Computed values

Sr$_{2}$SnO$_{2}$SeS [Cm, No. 8]
functional: WC
remark: doubtful: it includes the strain energy of another functional's geometry
formation energy per atom: -1.95 eV atom⁻¹

indium aluminum sulfide InAlS$_{2}$ [P$\bar{1}$, No. 2]
functional: PET-OMat-S+D3(BJ) (machine-learned potential)
formation energy per atom: -0.89 eV atom⁻¹

BiTeI [P3m1, No. 156]
functional: HSE
formation energy per atom: -0.41 eV atom⁻¹
measured: formation enthalpy -82.58 kJ/mol (298 K, EMF data of Aliev and Babanly 2008)

GeSn$_{5}$C$_{2}$ [P3m1, No. 156]
functional: r²SCAN
formation energy per atom: 0.63 eV atom⁻¹

Ga3AlPSb3 [Cm]
functional: r²SCAN
formation energy per atom: -0.28 eV atom⁻¹

rubidium scandium hafnium telluride Rb$_{3}$Sc$_{2}$HfTe$_{6}$ [C2/m, No. 12]
functional: r2SCAN+rVV10
formation energy per atom: -1.33 eV atom⁻¹

rubidium copper titanium sulfide Rb$_{2}$Cu$_{2}$TiS$_{4}$ [P4$_{2}$/mcm, No. 132]
functional: MS2
formation energy per atom: -1.10 eV atom⁻¹

potassium copper aluminum selenide KCuAl$_{2}$Se$_{4}$ [I$\bar{4}$, No. 82]
functional: GGA-PBEsol
formation energy per atom: -0.71 eV atom⁻¹

lithium yttrium iron sulfide Li$_{2}$Y$_{2}$FeS$_{5}$ [Cm, No. 8]
functional: r²SCAN
formation energy per atom: -1.78 eV atom⁻¹

zinc indium zirconium nitride ZnIn$_{2}$ZrN$_{4}$ [I$\bar{4}$, No. 82]
functional: r²SCAN
formation energy per atom: -0.54 eV atom⁻¹

Ni$_{0.875}$Sn$_{0.125}$O [Fm$\bar{3}$m, No. 225], random mixed crystal
functional: r2SCAN+U
formation energy per atom: -1.09 eV atom⁻¹

V$_{2}$FeIr intermetallic [P$\bar{3}$c1, No. 165]
functional: r²SCAN
formation energy per atom: -0.36 eV atom⁻¹

clinopyroxene CaMgSi$_{2}$O$_{6}$
functional: MS2
formation energy per atom: -3.00 eV atom⁻¹
measured: formation enthalpy -3202 kJ/mol (powder, 298.15 K, mean of solution-calorimetry and phase-equilibrium determinations)

zinc indium tin antimonide ZnIn$_{2}$SnSb$_{4}$ [I$\bar{4}$2m, No. 121]
functional: GGA-PBEsol
formation energy per atom: -0.04 eV atom⁻¹

francium gold chloride Fr$_{2}$AuCl$_{4}$ [P4/mmm, No. 123]
functional: r2SCAN+rVV10
formation energy per atom: -1.49 eV atom⁻¹

potassium aluminum indium antimonide K$_{2}$AlInSb$_{2}$ [Cm, No. 8], 3/3 superlattice
functional: HSE
formation energy per atom: -0.41 eV atom⁻¹

yttrium zirconium iridium oxide YZrIrO$_{6}$ [P2$_{1}$/c, No. 14]
functional: HSE
formation energy per atom: -2.46 eV atom⁻¹

NH$_{4}$AmHP$_{3}$O$_{10}$ [P$\bar{1}$, No. 2]
functional: r2SCAN+rVV10
formation energy per atom: -2.01 eV atom⁻¹

MgNi$_{4}$Cd$_{2}$Sn intermetallic [P4/mmm, No. 123]
functional: GGA-PBEsol
formation energy per atom: -0.12 eV atom⁻¹

indium oxide In$_{2}$O$_{3}$ [R3m, No. 160]
functional: RPA@r2SCAN
formation energy per atom: -1.76 eV atom⁻¹
measured: In2O3 (cubic, Ia-3): formation enthalpy -1.919 eV/atom (298.15 K)

Ti5TaRh4 [P4/mmm]
functional: r²SCAN
formation energy per atom: -0.66 eV atom⁻¹

V(SH)S [P21/m]
functional: r2SCAN+rVV10
formation energy per atom: -0.83 eV atom⁻¹

tin titanium bromide SnTiBr$_{6}$ [Fm$\bar{3}$m, No. 225]
functional: SevenNet-0 (machine-learned potential)
formation energy per atom: -1.08 eV atom⁻¹

calcium lanthanum magnesium nitride CaLa$_{2}$MgN [P4/mmm, No. 123]
functional: r2SCAN+rVV10
formation energy per atom: -0.67 eV atom⁻¹

CeTaO4Br [C2/m]
functional: r²SCAN
formation energy per atom: -2.98 eV atom⁻¹

lutetium ruthenium germanide Lu$_{4}$Ru$_{7}$Ge$_{6}$ [Im$\bar{3}$m, No. 229]
functional: r²SCAN
formation energy per atom: -0.65 eV atom⁻¹

HfBeBi intermetallic [P4/nmm, No. 129]
functional: r2SCAN+rVV10
formation energy per atom: 0.33 eV atom⁻¹

indium molybdenum oxide InMoO$_{4}$ [P2$_{1}$/c, No. 14]
functional: r2SCAN+U
formation energy per atom: -1.95 eV atom⁻¹

LaNbSn$_{2}$ intermetallic [Pmma, No. 51]
functional: r²SCAN
formation energy per atom: -0.54 eV atom⁻¹

calcium platinum gallium germanide Ca$_{2}$Pt$_{4}$GaGe$_{3}$ [P$\bar{4}$m2, No. 115]
functional: r²SCAN
formation energy per atom: -0.87 eV atom⁻¹

SrZr2NbN5 [C2/m]
functional: r²SCAN
formation energy per atom: -1.51 eV atom⁻¹

C$_{2}$H$_{30}$MgO$_{18}$S$_{2}$ [R$\bar{3}$, No. 148]
functional: r2SCAN+rVV10
formation energy per atom: -1.08 eV atom⁻¹